Ba2Al2Bi3 (C2/m, #12) / r²SCAN+rVV10 / energy above hull 89 meV/atom / cohesive energy 3.39 eV/atom / states at Fermi level 0.21 per eV per atom / unenhanced Sommerfeld coefficient 3.50 mJ/(mol K²) / density 6.49 g/cm³ / formation energy with spin-orbit coupling -0.577 eV/atom
DyMnCu4P3 (Pnma, #62) / r²SCAN / energy above hull 0.0 meV/atom / states at Fermi level 0.05 per eV per atom / unenhanced Sommerfeld coefficient 0.99 mJ/(mol K²) / density 7.32 g/cm³ / net moment without 4f moments 0.00 μB per formula unit
NbAl3 (P4/mmm) / PBEsol / lowest optical phonon at the zone centre (negative if imaginary) 89.34 cm⁻¹ / mean linear thermal expansion coefficient at 300 K 12.31 10⁻⁶/K / thermal expansion coefficient across the c axis at 300 K 12.39 10⁻⁶/K / thermal expansion coefficient along the c axis at 300 K 12.16 10⁻⁶/K / mean Grüneisen parameter at 300 K 1.745 / heat capacity at constant pressure at 300 K 93.40 J/(mol K)
La3Pt4Ga4 (Immm, #71) / r²SCAN / energy above hull 0.0 meV/atom / cohesive energy 5.29 eV/atom / states at Fermi level 0.47 per eV per atom / unenhanced Sommerfeld coefficient 12.1 mJ/(mol K²) / density 10.89 g/cm³ / formation energy with spin-orbit coupling -1.100 eV/atom
Fe3Ni3Pt2 (Pmmm) / r²SCAN, harmonic, at constant volume / harmonic heat capacity at 298 K by r2SCAN 186.4 J/(mol K)
a-Si0.77Y0.23OxNy (N/(N+O) = 0.17) / r²SCAN+rVV10 (remark: a learned potential made the glass) / vibrational entropy at 300 K 1.79 k_B per atom / zero-point energy 96.5 meV/atom
Zr10MoBi5 (I422, #97) / r²SCAN / energy above hull 18 meV/atom / cohesive energy 5.00 eV/atom / states at Fermi level 0.81 per eV per atom / unenhanced Sommerfeld coefficient 30.6 mJ/(mol K²) / density 9.23 g/cm³ / formation energy with spin-orbit coupling -0.344 eV/atom
CaLaAl (P63/mmc) / r²SCAN / energy above hull 0.0 meV/atom / cohesive energy 3.53 eV/atom / states at Fermi level 0.19 per eV per atom / unenhanced Sommerfeld coefficient 1.32 mJ/(mol K²) / density 3.77 g/cm³
TiIrSi (Pnma, #62), uniaxial strain ∥ [001]: -1% / PBEsol+DMFT / electronic heat capacity coefficient γ 6.696 mJ/(mol K²)
Sr3Ca2YTe6 (C2/m, #12) / r²SCAN+rVV10 / energy above hull 22 meV/atom / cohesive energy 4.37 eV/atom / states at Fermi level 0.23 per eV per atom / unenhanced Sommerfeld coefficient 6.4 mJ/(mol K²) / density 4.94 g/cm³ / formation energy with spin-orbit coupling -1.895 eV/atom
La2Ir3AuAs4 (P-4m2, #115) / r²SCAN / energy above hull 88 meV/atom / cohesive energy 5.24 eV/atom / states at Fermi level 0.48 per eV per atom / unenhanced Sommerfeld coefficient 11.4 mJ/(mol K²) / density 11.57 g/cm³ / formation energy with spin-orbit coupling -0.823 eV/atom
LaAgAu4 (F-43m) / r²SCAN / energy above hull 66 meV/atom / cohesive energy 3.91 eV/atom / states at Fermi level 0.51 per eV per atom / unenhanced Sommerfeld coefficient 7.26 mJ/(mol K²) / density 13.98 g/cm³ / formation energy with spin-orbit coupling -0.520 eV/atom
ordered Hf0.5Zr0.5Zn2 (Immm, #71) / r²SCAN / energy above hull 15 meV/atom / cohesive energy 3.31 eV/atom / states at Fermi level 0.57 per eV per atom / unenhanced Sommerfeld coefficient 4.05 mJ/(mol K²) / density 8.78 g/cm³ / formation energy with spin-orbit coupling -0.316 eV/atom
LuCo6Ge6 (P6/mmm, #191) / r²SCAN / energy above hull 54 meV/atom / cohesive energy 4.51 eV/atom / states at Fermi level 0.24 per eV per atom / unenhanced Sommerfeld coefficient 7.4 mJ/(mol K²) / density 9.39 g/cm³
ordered CaGa1.5Al2.5 (P-4m2, #115) / r²SCAN / energy above hull 44 meV/atom / cohesive energy 3.38 eV/atom / states at Fermi level 0.26 per eV per atom / unenhanced Sommerfeld coefficient 3.10 mJ/(mol K²) / density 3.47 g/cm³
tetragonal Sr2FeMoO6 (I4/m, #87) / r²SCAN / energy above hull 0.0 meV/atom / cohesive energy 5.69 eV/atom / states at Fermi level 0.17 per eV per atom / unenhanced Sommerfeld coefficient 4.0 mJ/(mol K²) / density 5.73 g/cm³; vs expt.: density 5714 kg/m³ (tetragonal double perovskite); Sr2FeMoO6 (I4/mmm): Sommerfeld coefficient 11.5 mJ/(mol K²) (roughly, from 0.45 to 3 K, from the heat capacity, on a polycrystal)